crystal; space group; system; functional; remark; result; measured
Ca2Ni2Re; C2/m; cell parameters taken from Ca2MnNi2; PBEsol+DMFT; -; electronic heat capacity coefficient γ 13.785 mJ/(mol K²); -
AuCa5Cu2; I4/mcm; -; r²SCAN; -; "energy above hull 11 meV/atom; cohesive energy 3.00 eV/atom; states at Fermi level 0.55 per eV per atom; unenhanced Sommerfeld coefficient 10.32 mJ/(mol K²); density 4.05 g/cm³; formation energy with spin-orbit coupling -0.301 eV/atom"; -
RhAu3Sb2; P21/c; -; PET-MAD, harmonic, on a structure that the potential relaxed and DFT didn't; -; "ratio of the lowest phonon gap's upper edge to its lower (1 if there is no gap) by a learned potential 1; zero-point energy by a learned potential 20.8 meV per atom; vibrational entropy at 298 K by a learned potential 266.4 J/(mol K)"; -
Zr3Zn3O; Fd-3m; -; r2SCAN, harmonic, at constant volume; -; harmonic heat capacity at 298 K by r2SCAN 161.0 J/(mol K); -
GaPt2Sn; Pnma; -; r²SCAN; -; "energy above hull 13 meV/atom; cohesive energy 5.01 eV/atom; states at Fermi level 0.35 per eV per atom; unenhanced Sommerfeld coefficient 3.32 mJ/(mol K²); density 13.16 g/cm³; formation energy with spin-orbit coupling -0.612 eV/atom"; -
double perovskite Ca2CoO6Re; -; -; r2SCAN+U; -; "vibrational entropy (50 K) 10 J/(mol K); vibrational entropy (100 K) 46 J/(mol K); vibrational entropy (200 K) 131 J/(mol K); vibrational entropy (298 K) 203 J/(mol K); vibrational entropy (600 K) 356 J/(mol K); vibrational entropy (1000 K) 478 J/(mol K)"; -
La4GeCBi; Cmcm; -; r²SCAN; -; "energy above hull 89 meV/atom; cohesive energy 4.93 eV/atom; states at Fermi level 0.48 per eV per atom; unenhanced Sommerfeld coefficient 7.91 mJ/(mol K²); density 6.59 g/cm³; formation energy with spin-orbit coupling -0.713 eV/atom"; -
GaIr4Ti5; P4/mmm; -; r²SCAN; -; "energy above hull 99 meV/atom; cohesive energy 6.25 eV/atom; states at Fermi level 0.97 per eV per atom; unenhanced Sommerfeld coefficient 22.9 mJ/(mol K²); density 11.89 g/cm³; formation energy with spin-orbit coupling -0.773 eV/atom"; -
LaPt5; P6/mmm; -; r²SCAN; -; "superconducting gap 0.062 meV; London penetration depth 48 nm; coherence length 1200 nm; Sommerfeld coefficient with phonon enhancement 13 mJ/(K² mol of formula units); states of both spins at Fermi level 0.64 per eV per atom; plasma energy 5.0 eV"; Sommerfeld coefficient = 13.98 mJ/(mol K²) (CaCu5 type, polycrystal, low-temperature calorimetry)
MnPd9Sb2; P4/mmm; -; r²SCAN; -; "energy above hull 17 meV/atom; cohesive energy 4.16 eV/atom; states at Fermi level 0.23 per eV per atom; unenhanced Sommerfeld coefficient 6.5 mJ/(mol K²); density 11.02 g/cm³; formation energy with spin-orbit coupling -0.383 eV/atom"; -
BaGaPdSn; R3m; -; r²SCAN; -; "energy above hull 76 meV/atom; cohesive energy 3.73 eV/atom; states at Fermi level 0.53 per eV per atom; unenhanced Sommerfeld coefficient 5.04 mJ/(mol K²); density 6.67 g/cm³; formation energy with spin-orbit coupling -0.674 eV/atom"; -
Ga2Mg3Ni2; Pbcm; -; r²SCAN; -; "energy above hull 32 meV/atom; cohesive energy 3.17 eV/atom; states at Fermi level 0.37 per eV per atom; unenhanced Sommerfeld coefficient 6.02 mJ/(mol K²); density 4.81 g/cm³"; -
La2NbO12Ta2Y; C2/c; -; a learned potential, harmonic, on a structure that the potential relaxed and DFT didn't; -; "ratio of the lowest phonon gap's upper edge to its lower (1 if there is no gap) by a learned potential 1.02; zero-point energy by a learned potential 66.8 meV per atom; vibrational entropy at 298 K by a learned potential 358 J/(mol K)"; -
CrTaW4; P4/mmm; -; r²SCAN; -; "energy above hull 100 meV/atom; cohesive energy 7.19 eV/atom; states at Fermi level 0.42 per eV per atom; unenhanced Sommerfeld coefficient 5.94 mJ/(mol K²); density 17.29 g/cm³; formation energy with spin-orbit coupling 0.035 eV/atom"; -
Co3Ni2Pd; P4/mmm; -; PBEsol+DMFT; -; electronic heat capacity coefficient γ 158.82 mJ/(mol K²); -
Ni2Al3 with 1 of 8 Ni atoms replaced by Ag and 6 of 12 Al atoms by Sb; -; -; r²SCAN; it fails the test of stability; "volume change on forming from the elements -8.40 %; heat of formation -0.248 eV/atom; energy above competing phases 0.19 eV/atom"; -
D019 Ir3Mo; -; -; PBEsol+DMFT; -; electronic heat capacity coefficient γ 6.244 mJ/(mol K²); -
Sc2Se4Ti; Cmmm; cell parameters taken from Sc2HfSe4; PBEsol+DMFT; -; electronic heat capacity coefficient γ 25.935 mJ/(mol K²); -
α2-AlTi3; -; biaxially strained by -1% in the (11-20) plane; PBEsol+DMFT; -; electronic heat capacity coefficient γ 7.380 mJ/(mol K²); -
Al9FeMg3Si5; P-62m; -; r²SCAN; -; "energy above hull 32 meV/atom; cohesive energy 3.71 eV/atom; states at Fermi level 0.21 per eV per atom; unenhanced Sommerfeld coefficient 9.0 mJ/(mol K²); density 2.89 g/cm³"; -
YVSe4; P-1; -; r2SCAN+rVV10; -; "vibrational entropy (50 K) 36.6 J/(mol K); vibrational entropy (100 K) 91.8 J/(mol K); vibrational entropy (200 K) 172.2 J/(mol K); vibrational entropy (298 K) 225.6 J/(mol K); vibrational entropy (600 K) 326.4 J/(mol K); vibrational entropy (1000 K) 402.0 J/(mol K)"; -
Rb3KNa2Bi2; P3m1; -; r2SCAN+rVV10; -; "isochoric heat capacity (50 K) 131.2 J/(mol K); isochoric heat capacity (100 K) 176.0 J/(mol K); isochoric heat capacity (200 K) 192.8 J/(mol K); isochoric heat capacity (298 K) 196.8 J/(mol K); isochoric heat capacity (600 K) 199.2 J/(mol K); isochoric heat capacity (1000 K) 199.2 J/(mol K)"; -
AlBa2Pd2; R-3m; -; r2SCAN+rVV10; -; "energy above hull 11 meV/atom; cohesive energy 4.02 eV/atom; states at Fermi level 0.53 per eV per atom; unenhanced Sommerfeld coefficient 6.20 mJ/(mol K²); density 5.36 g/cm³"; -
La4Pt2Au5; P2/m; -; r²SCAN; -; "energy above hull 28 meV/atom; cohesive energy 4.99 eV/atom; states at Fermi level 0.64 per eV per atom; unenhanced Sommerfeld coefficient 16.6 mJ/(mol K²); density 11.8 g/cm³; formation energy with spin-orbit coupling -0.961 eV/atom"; -
(11-20) Ag2Al2Co surface; R3m; 5.6 Å thick; PBEsol+DMFT; -; electronic heat capacity coefficient γ 76.70 mJ/(mol K²); -
BaIn2Mg2N4; P4/m; -; PET-MAD, harmonic, on a structure that the potential relaxed and DFT didn't; -; "ratio of the lowest phonon gap's upper edge to its lower (1 if there is no gap) by a learned potential 1.16; zero-point energy by a learned potential 57.1 meV per atom; vibrational entropy at 298 K by a learned potential 209.7 J/(mol K)"; -
SbSe2TeY4; P2/m; -; r2SCAN+rVV10; -; "energy above hull 23 meV/atom; cohesive energy 5.28 eV/atom; states at Fermi level 0.40 per eV per atom; unenhanced Sommerfeld coefficient 7.60 mJ/(mol K²); density 6.01 g/cm³; formation energy with spin-orbit coupling -1.768 eV/atom"; -
InMo3Se3; P63/m; -; r²SCAN; -; "energy above hull 0.0 meV/atom; cohesive energy 4.36 eV/atom; states at Fermi level 0.017 per eV per atom; unenhanced Sommerfeld coefficient 0.28 mJ/(mol K²); density 6.67 g/cm³"; Sommerfeld coefficient = 0.91 mJ/(mol K²) for In2Mo6Se6 (with about 5% of the In missing, from 1.3 to 10 K, by relaxation calorimetry, on a single crystal)
BaSb2B2O7; R32; -; r²SCAN; -; "isochoric heat capacity (50 K) 52 J/(mol K); isochoric heat capacity (100 K) 96 J/(mol K); isochoric heat capacity (200 K) 156 J/(mol K); isochoric heat capacity (298 K) 200 J/(mol K); isochoric heat capacity (600 K) 263 J/(mol K); isochoric heat capacity (1000 K) 284 J/(mol K)"; -
Co3Ir3Ti2; R-3m; -; PBEsol+DMFT; -; electronic heat capacity coefficient γ 25.424 mJ/(mol K²); -
Sr2TcO4; I4/mmm; -; r²SCAN; -; "vibrational entropy (50 K) 11.2 J/(mol K); vibrational entropy (100 K) 45.5 J/(mol K); vibrational entropy (200 K) 112.7 J/(mol K); vibrational entropy (298 K) 165.9 J/(mol K); vibrational entropy (600 K) 274.4 J/(mol K); vibrational entropy (1000 K) 360.5 J/(mol K)"; -
1T-Se2Ti; -; uniaxial [1-100] strain of -1.2%; PBEsol+DMFT; -; electronic heat capacity coefficient γ 1.743 mJ/(mol K²); -